DFT results

Calculations on hexagonal Ba₂SrI₆ [P-62m, hexagonal] with r²SCAN+rVV10 yield a phonon contribution to the Helmholtz free energy (T = 50 K) of 11 meV atom⁻¹, a phonon contribution to the Helmholtz free energy (T = 100 K) of 1 meV atom⁻¹, a phonon contribution to the Helmholtz free energy (T = 200 K) of -36 meV atom⁻¹, a phonon contribution to the Helmholtz free energy (T = 298 K) of -86 meV atom⁻¹, a phonon contribution to the Helmholtz free energy (T = 600 K) of -281 meV atom⁻¹ and a phonon contribution to the Helmholtz free energy (T = 1000 K) of -601 meV atom⁻¹.
With HSE, we obtain for orthorhombic BiInO₃ [Pna2₁, orthorhombic] (under uniaxial strain of -1.6% in the [010] direction) a computed E_g^dir of 4.296 eV.
With r²SCAN+U, we obtain for orthorhombic Mg₁₃NbV₆F₄₀ (110) [Pmmm, orthorhombic] a γ_surf of 0.87 J/m2.
With HSE, we obtain for the Al_Ti-Ga_Ti complex in rutile TiO₂ (remark: sensitive to the host's soft mode) a pairing energy (energy cost of separating the pair) for Al_Ti• + Ga_Ti′ → (Al_Ti–Ga_Ti)× of 0.49 eV and a pairing energy (energy cost of separating the pair) for Al_Ti′ + Ga_Ti′ → (Al_Ti–Ga_Ti)′′ of 0.13 eV.
Calculations on rhombohedral InGa₅AlSb₇ [R3m, rhombohedral] with GGA-PBEsol yield a mean atomic volume of 29.5 Å3/atom.
Calculations on tetragonal InGaSb₂(100) [zincblende (110)] on top of cubic NbRuSb(110) with r²SCAN+rVV10 yield an interfacial work of separation of 2.18 J/m2, a shortest film–substrate distance of 2.62 angstrom and a dipole potential step across the interface of -0.0963 eV.
With r²SCAN+rVV10, we obtain for amorphous In60Ga35Sn5 oxide (remark: a learned potential made the glass; this method failed its lab check; its conductivities tend to be low) a harmonic (Allen-Feldman) thermal conductivity at 600 K of 0.901 W m⁻¹ K⁻¹.
With r²SCAN shifted to the HSE06 gap, we obtain for orthorhombic NaNb₂O₄(PO₄) [P2₁2₁2₁, orthorhombic] a direct optical absorption onset E_onset at 1 μm⁻¹ of 4.19 eV, a computed absorption onset relative to the band gap of 0.23 eV, a direct optical absorption onset E_onset at 10 μm⁻¹ of 4.63 eV, an α_dir(589 nm) of 0.00 per μm and a limiting efficiency of a 0.5-micrometre-thick solar cell based on the direct absorption spectrum of 0.0 %.
With r²SCAN, we obtain for LaFeO3 [Pm-3m] (remark: doubtful: it includes the strain energy of another functional's geometry) a formation enthalpy of -2.61 eV atom⁻¹. When LaFeO3 (Pnma) is measured, the formation enthalpy is -1374 kJ/mol (298 K).
Calculations on the GaAs₁₋ₓPₓ (x = 0.0625)–AlAs heterointerface, coherently strained to (001)-oriented GaAs₀.₉₃₇₅P₀.₀₆₂₅ with HSE06+SOC yield a barrier height for electrons going from the first layer to the second layer of 0.016 eV, a barrier height for holes going from the first layer to the second layer of 0.551 eV, a computed energy gap of the first layer of 1.385 eV and a computed energy gap of the second layer of 1.952 eV.
With r²SCAN+SOC, we obtain for cubic V₆FeSi [Pm-3, cubic] a m_orb(Fe) for M ∥ a of 0.021 μB.
With r²SCAN+U+rVV10, we obtain for monoclinic TiCl₃ [C2/m, monoclinic] a critical temperature for antiferromagnetic order of 3.9 K, a molecular-field ordering temperature of 43 K, a Θ_CW of -30 K, a magnon bandwidth of 13 meV and a maximum spin wave speed c_max of 4.4 km s⁻¹.